* ringwoodite (magnesium orthosilicate), +1.6% uniaxial strain along [001]: WC (remark: doubtful) reciprocal of the direction-averaged inverse hole effective mass 4.308 m_0
* antifluorite lithium telluride, +1.2% uniaxial strain along [111]: GLLB-SC reciprocal of the direction-averaged inverse hole effective mass 0.529 m_0
* KAs₄O₆Br [#191]: DFT (r2SCAN) reciprocal of the direction-averaged inverse hole effective mass 1.083 m_0
* wurtzite aluminum nitride [#186], +1% biaxial strain in the (0001) plane: RPBE+D3(BJ) reciprocal of the direction-averaged inverse hole effective mass 0.662 m_0
* HgCd₂F₆ [#164]: DFT-PBEsol (remark: doubtful) reciprocal of the direction-averaged inverse hole effective mass 2.690 m_0
* zinc blende aluminum arsenide [#216], at 2 GPa: DFT (LDA) reciprocal of the direction-averaged inverse hole effective mass 0.234 m_0
* AlYN₂ [#156], +3% biaxial strain in the (0001) plane, other dimensions held: PBEsol+SOC (remark: doubtful) reciprocal of the direction-averaged inverse hole effective mass 2.811 m_0
* sodium sulfide [#194]: DFT-PBE reciprocal of the direction-averaged inverse hole effective mass 0.570 m_0
* KF [Fm-3m], +1% uniaxial strain along [001]: PBE+D3(BJ) (remark: doubtful) reciprocal of the direction-averaged inverse hole effective mass 2.835 m_0
* antifluorite lithium selenide, at 6 GPa: vdW-DF-cx reciprocal of the direction-averaged inverse hole effective mass 0.550 m_0
* zinc blende cadmium sulfide, +2.4% biaxial strain in the (001) plane, other dimensions held: PBEsol+D3 reciprocal of the direction-averaged inverse hole effective mass 0.289 m_0, E(ε) − E(0) 12.03 meV atom⁻¹, average in-plane normal stress (+ tensile, − compressive) 3.119 GPa [measured: unstrained CdS (wurtzite, zincblende): hole mass = 0.8 m_e (300 K)]
* sphalerite-type cadmium telluride, +0.5% biaxial strain in the (001) plane: DFT-PBE reciprocal of the direction-averaged inverse hole effective mass 0.137 m_0, E(ε) − E(0) 0.157 meV atom⁻¹, average in-plane normal stress (+ tensile, − compressive) 0.191 GPa [measured: unstrained CdTe (zincblende, F-43m): hole mass = 0.66 m_e (77 K)]
* GaInScN₃ [#156]: DFT-PBE reciprocal of the direction-averaged inverse hole effective mass 0.659 m_0
* zincite (zinc oxide), +1% biaxial strain in the (0001) plane: DFT-PBEsol reciprocal of the direction-averaged inverse hole effective mass 0.407 m_0, G_VRH 40.23 GPa, VRH-averaged elastic modulus E 110.2 GPa, elastic constant C11 200.6 GPa, elastic constant C12 121.4 GPa [measured: unstrained ZnO (P63mc): shear modulus = 44.2 GPa, Young's modulus = 123 GPa, C11 = 209.7 GPa (single crystal), C12 = 121.1 GPa (single crystal, 300 K); unstrained ZnO (wurtzite, P63mc): hole mass = 0.59 m_e (single value)]
* beta-strontium cyanamide, +0.8% biaxial strain in the (0001) plane: DFT (LDA) reciprocal of the direction-averaged inverse hole effective mass 0.781 m_0, E(ε) − E(0) 0.630 meV atom⁻¹, average in-plane normal stress (+ tensile, − compressive) 0.763 GPa
* CuAu-ordered Ga₀.₅Al₀.₅N: DFT-PBE reciprocal of the direction-averaged inverse hole effective mass 0.519 m_0
* zinc blende tin carbide: DFT-PBEsol reciprocal of the direction-averaged inverse hole effective mass 0.178 m_0, G_VRH 88.22 GPa, VRH-averaged elastic modulus E 217.4 GPa, elastic constant C11 210.5 GPa, elastic constant C12 97.61 GPa
* Li3Sb [Fm-3m], +1.6% biaxial strain in the (001) plane: DFT-PBEsol reciprocal of the direction-averaged inverse hole effective mass 0.273 m_0, E(ε) − E(0) 1.289 meV atom⁻¹, average in-plane normal stress (+ tensile, − compressive) 0.755 GPa
* GaIn₂Se₂S [#8]: PBE+D3 reciprocal of the direction-averaged inverse hole effective mass 0.158 m_0
* zinc-blende GaAs [F-43m], at 2 GPa: r²SCAN+rVV10 reciprocal of the direction-averaged inverse hole effective mass 0.134 m_0 [measured: GaAs (F-43m) at ambient pressure: hole mass = 0.51 m_e (300 K)]
* ZnSnSe₂ [#160]: DFT-PBE reciprocal of the direction-averaged inverse hole effective mass 0.271 m_0
* CsCl-type rubidium iodide: DFT-PBEsol reciprocal of the direction-averaged inverse hole effective mass 0.820 m_0, G_VRH 7.80 GPa, VRH-averaged elastic modulus E 19.68 GPa, elastic constant C11 29.99 GPa, elastic constant C12 5.60 GPa [measured: RbI (Fm-3m): shear modulus = 5 GPa; RbI (NaCl structure, Fm-3m): Young's modulus = 13.04 GPa (polycrystal, 298 K, Voigt-Reuss-Hill average of single-crystal constants, from single-crystal elastic constants)]
* Al₃PSb₂ [#119]: DFT-PBEsol reciprocal of the direction-averaged inverse hole effective mass 0.209 m_0
* indium vanadate [#88], -0.75% uniaxial strain along [110]: DFT-PBEsol (remark: doubtful) reciprocal of the direction-averaged inverse hole effective mass 1.877 m_0